At the r2SCAN meta-GGA level, Sr4Pt9Al24 (P-1) shows an average Bader volume of Sr of 17.2 Å³, an average Bader volume of Pt of 38.5 Å³ and an average Bader volume of Al of 9.9 Å³.
According to r2SCAN meta-GGA, LaYIn (P63/mmc) has a shear modulus of 26.5 GPa, a Young's modulus E of 67.0 GPa, a transverse contraction ratio of 0.26, a calculated density of 6.18 g/cm3, a bulk modulus of 46.2 GPa and a universal anisotropy of 0.37.
At the r2SCAN meta-GGA level, SrPt2In4 (No. 62) shows a ρλ figure of merit along the worst transport axis of 46.1 ×10⁻¹⁶ Ω m².
According to HSE06 hybrid DFT, a Ga_{Al} center in amorphous aluminum-silicon-oxygen (25 at.% Al, 12.5 at.% Si and 62.5 at.% O) (avg. over sites) (remark: this method failed its lab check; a learned potential made the glass; HSE06 spreads holes too much in silica) has an effective Hubbard U in charge state -1 of -0.98 eV.
At the r2SCAN with spin–orbit coupling level, electrons in Ba2NdBiO6 (C2/m) shows a 900 K Seebeck coefficient when doped to 1e+18 carriers per cubic centimeter of -594 μV/K, a 900 K Seebeck coefficient when doped to 1e+19 carriers per cubic centimeter of -398 μV/K, a 900 K Seebeck coefficient when doped to 1e+20 carriers per cubic centimeter of -223 μV/K and a 900 K Seebeck coefficient when doped to 1e+21 carriers per cubic centimeter of -93 μV/K.
At the r2SCAN+U level, SrMn2(PO4)2 (No. 148) (at 300 kelvin) shows a cubic anharmonicity of the forces at classical thermal amplitudes as a percentage of the harmonic term of 14, a percentage of the inverse lifetime of heat-carrying phonons due to four-phonon collisions of 21 and a wave-like tunneling share of κL in percent of 26.
At the r2SCAN meta-GGA level, ZrCo4Zn (No. 216) shows an atomic volume of 13.0 Å³/atom.
At the r2SCAN+U level, Ba2MoF8 (C2/m) shows a net spin moment of 0.18 μB/atom.
According to DD-RSH-CAM with spin-orbit coupling, Cu2MgSiS4 (No. 31) has a theoretical energy gap of 3.84 eV. In the lab, Cu2MgSiS4 (Pmn21) shows a band gap of 3.2 eV (powder, UV/Vis/NIR diffuse reflectance).
At the MACE-MPA-0 (machine-learned potential) level, MnCoPtNi (Pmmm) (+0.75% biaxial strain in the (001) plane) (remark: without LO-TO splitting) shows a highest-frequency Γ mode without LO–TO splitting of 245 cm-1.
According to r2SCAN meta-GGA, Hf2Ni9Zn (No. 123) has a per-atom electron population of the occupied Hf(5d) states of 3.3, an occupied Hf 5d band center relative to the Fermi level of -3.13 eV, a per-atom electron population of the occupied Ni(3d) states of 8.9, an occupied Ni 3d band center relative to the Fermi level of -1.92 eV, a per-atom electron population of the occupied Zn(3d) states of 10 and an occupied Zn 3d band center relative to the Fermi level of -7.13 eV.
According to r2SCAN meta-GGA, Ca3RhN3 (No. 176) has an average Bader volume of Ca of 13.2 Å³, an average Bader volume of Rh of 20.2 Å³ and an average Bader volume of N of 17.9 Å³.
According to r2SCAN+rVV10 with HSE06 band edges, a V_{P} center in BaCaMgSbP (No. 36) has a ZPL for capture of a valence-band hole (initial charge state 0) of 1.06 eV, a lattice relaxation energy for hole capture by the 0 charge state of 0.22 eV, a mean phonon energy ħω for hole capture at q = 0 of 25 meV, a lower-bound Huang-Rhys factor for capture of a hole by the defect with charge 0 of 8.6, a classical activation energy for non-radiative capture of a hole by the defect with charge 0 of 0.83 eV and a free-to-bound emission peak (radiative hole capture, initial q = 0) of 0.85 eV.
At the r2SCAN meta-GGA level, CaHfTi2O7 (No. 2) shows a density of states effective mass for electrons of 14 m₀, a Nc at 300 K of 1.3e+21 per cm³, an E_CB2 − E_CB1 of 0.00 eV, a hole eff. mass of 5.4 m₀, an effective hole mass for density of states calculations of 6.3 m₀ and a Nv at 300 K of 4e+20 per cm³.
According to r2SCAN meta-GGA, a Pt3Sc/HfO2 stack (remark: a learned potential made the glass) has a work function of the separated electrode of 3.814 eV and a work of adhesion Wad for rigid separation of 2.391 J/m².
According to r2SCAN with HSE06 band edges, interstitial H in Bi2Si2O7 (C2/m) (in the growth that favours it most) (remark: further charges may be stable) has a formation energy in the +1 charge state with the Fermi level at the valence band maximum of -1.52 eV and a formation energy in the -1 charge state with the Fermi level at the valence band maximum of 3.72 eV.
At the r2SCAN meta-GGA level, Ce2YNi2Si2 (No. 166) shows an Y-site Vzz of -3.41 ×10²¹ V/m², an asymmetry parameter of the electric field gradient at Y of 0.00, a Ni-site Vzz of 4.56 ×10²¹ V/m², an asymmetry parameter of the electric field gradient at Ni of 0.00, a magnitude of the Ni quadrupole coupling constant of 17.9 MHz and a highest Ni NQR frequency of 8.93 MHz.
According to r2SCAN meta-GGA, Ca5Zn4 (No. 14) has a theoretical energy gap of 0.00 eV.
According to r2SCAN meta-GGA, Cu3AuSn (No. 198) (remark: elastically unstable) has a 11 component of the elastic stiffness tensor in Voigt notation of 119 GPa, a 12 component of the elastic stiffness tensor in Voigt notation of 103 GPa and a 44 component of the elastic stiffness tensor in Voigt notation of -4.3 GPa.
At the r2SCAN+U level, KCu3P3O8F6 (No. 15) shows a per-atom electron population of the occupied K(3p) states of 6.0, a VBM-referenced center of mass of the occupied K 3p partial DOS of -11.77 eV, a per-atom electron population of the occupied Cu(3d) states of 9.1, a VBM-referenced center of mass of the occupied Cu 3d partial DOS of -2.97 eV, a per-atom electron population of the occupied P(3p) states of 1.0 and a VBM-referenced center of mass of the occupied P 3p partial DOS of -5.69 eV.
According to r2SCAN+rVV10, YPO4·2H2O (No. 15) has an effective hole mass for density of states calculations of 12 m₀, a Nv at 300 K of 9.9e+20 per cm³ and an E(VB) − E(VB−1) of 0.00 eV.
According to r2SCAN meta-GGA, Sr2Pd4SnAs3 (No. 115) has a shortest Pd–As bond length of 2.49 Å, a shortest Pd–Sn bond length of 2.66 Å and a shortest Sr–As bond length of 3.34 Å.
According to r2SCAN+rVV10, Sr2VS4 (No. 34) has a root-mean-square displacement of strontium atoms along a at 298 K of 0.141 Å, a √⟨u_b²⟩ of Sr at 298 K of 0.132 Å, a Sr c-axis RMS displacement at 298 K of 0.148 Å, a root-mean-square displacement of vanadium atoms along a at 298 K of 0.102 Å, a √⟨u_b²⟩ of V at 298 K of 0.105 Å and a V c-axis RMS displacement at 298 K of 0.100 Å.
According to rVV10, GeIBr (No. 31) (remark: without LO-TO splitting) has a highest-frequency Γ mode without LO–TO splitting of 164 cm-1.
At the r2SCAN with HSE06 band edges level, an O_{i} center in scheelite-type BaMoO4 (No. 88) shows a number of unpaired electrons (q = +3) of 1, a number of unpaired electrons (q = +2) of 0.00, a number of unpaired electrons (q = +1) of 1, a number of unpaired electrons (q = 0) of 0.00, a number of unpaired electrons (q = -1) of 1 and a number of unpaired electrons (q = -2) of 0.00.
At the HSE06 hybrid DFT level, C10H7Br5O (No. 2) shows a theoretical energy gap of 4.18 eV.
According to r2SCAN+rVV10, SbSe2 (No. 12) has a formation energy of -0.22 eV atom⁻¹.
According to r2SCAN meta-GGA, Cs2LaNp3O12 (No. 166) has a density of states at the Fermi level with spin-orbit coupling of 0.79 per eV per atom.
At the r2SCAN meta-GGA level, MnSn (No. 194) shows an unsigned on-site spin magnetic moment (Mn, w/ SOC) of 3.61 μB, an unsigned on-site spin magnetic moment (Sn, w/ SOC) of 0.22 μB and a net spin moment μS from a spin-orbit calculation of 3.26 μB per formula unit.
According to r2SCAN+rVV10, CdI2-type GeI2 has a calculated density of 5.09 g/cm3, an energy above the lowest-energy combination of other phases of -42 meV atom⁻¹ and an E_coh of 2.63 eV atom⁻¹. As measured, it has a cohesive energy of 2.31 eV per atom (heats of formation).
According to r2SCAN with spin–orbit coupling, free holes in Pr2BiN (No. 129) (remark: The undoped crystal's own electrons and holes change the coefficient by 10 μV/K or more up to 10²⁰ per cm³ at 300 K, up to 10²¹ at 600 K and up to 10²¹ at 900 K, and the second set's often at heavier doping and lower temperature too. Those values, of which some even have their sign reversed, hang on the overlap, and on giving electrons and holes the same relaxation time. r2SCAN can close a real gap. In the DFT code and without spin-orbit coupling, HSE06 gives these bands no gap) has a 900 K Seebeck coefficient when doped to 1e+18 carriers per cubic centimeter of -6 μV/K, a 900 K Seebeck coefficient when doped to 1e+19 carriers per cubic centimeter of -5 μV/K, a 900 K Seebeck coefficient when doped to 1e+20 carriers per cubic centimeter of 6 μV/K and a 900 K Seebeck coefficient when doped to 1e+21 carriers per cubic centimeter of 66 μV/K.
At the HISS level, Ti3Mo2Pt (No. 123) (under an applied pressure of 2 GPa) shows a DOS near EF (about ±0.2 eV) of 0.802 states/eV per atom.